| compound | symmetry | case | method | remark | result | measured |
|---|---|---|---|---|---|---|
| C1 Cu1 Hf3 | #63 | - | r²SCAN | - | DOS at the Fermi level 0.39 per eV per atom | - |
| perovskite-type GdRh₃B | - | - | r²SCAN | - | calculated E_gap 0.0 eV | band gap 0 eV (metallic, no gap) |
| kesterite AgCuZnSnSe₄ | - | conduction electrons | r²SCAN with spin–orbit coupling | The undoped crystal's own electrons and holes change the coefficient by 10 μV/K or more up to 10¹⁸ per cm³ at 600 K and up to 10¹⁹ at 900 K, and the second set's often at heavier doping and lower temperature too. Those values hang on the gap, and on giving electrons and holes the same relaxation time. r2SCAN usually makes a gap too narrow. HSE06 gives these bands a gap of 0.75 eV | maximum S²σ/τ at 300 K 3.6 ×10¹⁰ W/(m K² s); maximum S²σ/τ at 600 K 12 ×10¹⁰ W/(m K² s); maximum S²σ/τ at 900 K 22 ×10¹⁰ W/(m K² s) | - |
| Ni2 P1 | #189 | - | r²SCAN | - | K0 209 GPa | - |
| C4 N6 Pb1 | #62 | - | r²SCAN | - | Pb 6s orbital occupancy per atom 1.9; occupied Pb 6s band centre relative to the VBM -5.42 eV; Pb 6p orbital occupancy per atom 0.9; occupied Pb 6p band centre relative to the VBM -4.44 eV; C 2p orbital occupancy per atom 2.1; occupied C 2p band centre relative to the VBM -4.79 eV | - |
| Al3 Ca2 Pt4 Zn1 | #115 | - | r²SCAN | - | volume-normalised absorption cross-section of a small spherical particle in water over 400–700 nm 26 μm²/μm³; volume-normalised absorption cross-section of a small spherical particle in water over 700–1350 nm 4.1 μm²/μm³ | - |
| Mg1 Ni1 Rh1 Zr1 | #216 | - | r²SCAN | - | 450 nm reflectance 45 %; 550 nm reflectance 43 %; 633 nm reflectance 43 %; 650 nm reflectance 41 % | - |
| double perovskite La₂CoTiO₆ | - | - | HSE06 | - | electronic part of the relative permittivity (εel) 4.88; refractive index 2.21; birefringence δ 0.022; optical reflectivity at photon energies below Eg 0.142; electronic polarizability αe 16.7 Å³ per formula unit | - |
| B4 Ni2 Ta1 | #71 | at 3 GPa | HSE06 | - | volume per atom 8 Å³/atom | - |
| ScCrTaO6 | P42nm | - | r²SCAN+U | - | mean Cr spin moment together with the spin it induces in its surroundings 2 μ_B | - |
| Au3 Ga4 Pd1 Sr2 | #115 | - | r²SCAN | - | density of states at the Fermi energy including spin-orbit interaction 0.45 per eV per atom | - |
| Cu1 F11 Na1 Zr2 | #2 | - | r²SCAN+U | - | magnetic moment per atom 0.1 μ_B/atom | - |
| As9 P2 Rb3 | #60 | - | r²SCAN, of the electrons alone, at long wavelengths | - | refractive index 2.290; birefringence δ 0.171 | - |
| S2 Se4 W3 | #187 | - | r²SCAN and r²SCAN+rVV10 | signs depend on the cell's orientation | electro-optic coefficient r22 0.08 pm/V | - |
| maricite-type AgMgVO₄ | - | (100)-oriented surface, outermost layer O, subsurface V, Ag and 3 O, from the bulk band edges | r²SCAN | - | surface ionization energy 7.7 eV | - |
| Cu2 Mn1 Se8 Ti3 | #166 | - | HSE06 | - | calculated E_gap 0.0 eV | - |
| CrCl3 | C2/m | - | r²SCAN+U+rVV10 | - | centroid of the Cr-projected phonon DOS 253 cm⁻¹; centroid of the Cl-projected phonon DOS 207 cm⁻¹ | - |
| antiperovskite Rb₃AuO | #221 | - | r²SCAN with spin–orbit coupling | The undoped crystal's own electrons and holes change the coefficient by 10 μV/K or more up to 10¹⁹ per cm³ at 300 K, up to 10²⁰ at 600 K and up to 10²¹ at 900 K, and the second set's often at heavier doping and lower temperature too. Those values, of which some even have their sign reversed, hang on the gap, and on giving electrons and holes the same relaxation time. r2SCAN usually makes a gap too narrow. HSE06 gives these bands a gap of 0.94 eV | electrical conductivity per relaxation time σ/τ of the undoped material at 300 K 0.15 ×10¹⁸ per Ω m s; electrical conductivity per relaxation time σ/τ of the undoped material at 600 K 2.7 ×10¹⁸ per Ω m s; electrical conductivity per relaxation time σ/τ of the undoped material at 900 K 8.5 ×10¹⁸ per Ω m s | - |
| stibnite Sb2S3 | Pnma | - | r²SCAN+rVV10 | - | rms vibrational amplitude of Sb in the a direction at 298 K 0.121 Å; Sb rms displacement from equilibrium along b, ⟨u_b²⟩^(1/2), at 298 K 0.115 Å; u_rms of Sb along c at 298 K 0.138 Å; rms vibrational amplitude of S in the a direction at 298 K 0.121 Å; S rms displacement from equilibrium along b, ⟨u_b²⟩^(1/2), at 298 K 0.108 Å; u_rms of S along c at 298 K 0.117 Å | - |
| melt-quenched amorphous Zn-Sn-Ga-O (cation ratio Zn:Sn:Ga = 53:38:9) | - | - | r²SCAN with HSE06's shift | a learned potential made the glass | RI at 633 nm 2.050 | - |
| Cu3PSe4 | I-42m | - | r²SCAN shifted to the HSE06 gap | - | n⊥c (λ = 589 nm) 3.06; nc(589 nm) 3.47 | - |
| Se4 Sn5 | #14 | - | r²SCAN+rVV10 | - | modulus of rigidity 10.7 GPa; E 28.5 GPa; Poisson's coefficient ν 0.33; crystallographic density Dx 5.82 g/cm³; bulk modulus 26.2 GPa; Ranganathan–Ostoja-Starzewski anisotropy index 3.0 | - |
| BaSrAg10 | Pmmm | - | r²SCAN | - | luminous transmittance of a 10 nm thick film 49 %; width of the photon-energy range with hyperbolic dispersion 0.00 eV; average imaginary part of the interband relative permittivity (800–2500 nm) 23 | - |
| Mg1 Sb2 Se2 Te2 | #166 | temperature: 300, bands: hse06, carriers: electrons, doping: 19 | AMSET without the carriers' screening of phonons (r²SCAN's bands fitted to HSE06's, with spin-orbit coupling) | - | AMSET electron drift mobility at T = 300 K 379 cm² V⁻¹ s⁻¹; AMSET-calculated n-type mobility at 300 K along the axis with the second-highest mobility 502 cm² V⁻¹ s⁻¹; relative contribution of polar optical phonons to electron scattering in the pure crystal at 300 K 98 %; 1/τ_POP (electrons, pure crystal, 300 K) 33.3 per ps; AMSET carrier mobility at an n-type doping level of 10¹⁹ cm⁻³ and T = 300 K 215 cm² V⁻¹ s⁻¹; σ (AMSET, ne = 10¹⁹ cm⁻³, T = 300 K) 344 S/cm | - |
| PuHBr2 | P63/mmc | - | r²SCAN+rVV10 | - | occupied Br 4p band centre relative to the VBM -3.50 eV | - |
| melt-quenched amorphous HfSiO₄ | - | Cl(O), mean across sites | HSE06 | this method missed its lab check; a learned potential made the glass | vertical transition level (0 → +1) relative to the valence band maximum 3.01 eV; vertical transition level (0 → +1), depth below the conduction band minimum 2.92 eV | - |
| Ba3 Fe2 O9 Rh1 | #164 | - | r²SCAN+U | without LO-TO splitting | highest phonon wavenumber at q = 0 (without LO–TO splitting) 711 cm⁻¹ | - |
| Co4 Fe8 Ga1 Ge3 | #215 | - | r²SCAN | - | crystallographic density Dx 8.681 g/cm³; mean nearest-neighbour (NN) spacing 2.463 Å; a 5.704 Å; ⟨dNN⟩ (Ga site, 8-fold coordination) 2.482 Å | - |
| Ag1 Ca1 Cu2 F8 | #82 | - | r²SCAN shifted to the HSE06 gap | - | n⊥c (λ = 589 nm) 2.10; nc(589 nm) 1.71 | - |
| La8Rh2Ir3 | C2/m | - | r²SCAN | - | average volume of lanthanum atoms by Bader partitioning 28.7 Å3; average volume of rhodium atoms by Bader partitioning 34.5 Å3; average volume of iridium atoms by Bader partitioning 34.6 Å3 | - |
| Tutton salt Cs₂Mn(SO₄)₂·6H₂O | - | (010)-oriented surface, outermost layer O, subsurface OH, from the bulk band edges | r²SCAN+U | - | surface ionization energy 5.7 eV | - |
| Ti₃AlC₂(0001) (P6₃/mmc) deposited on InGaN₂(100) (Pmc2₁) [wurtzite (11-20)] | - | - | r²SCAN+rVV10 | this method failed a lab check: work of separation | interface separation energy 4.25 J/m2 | - |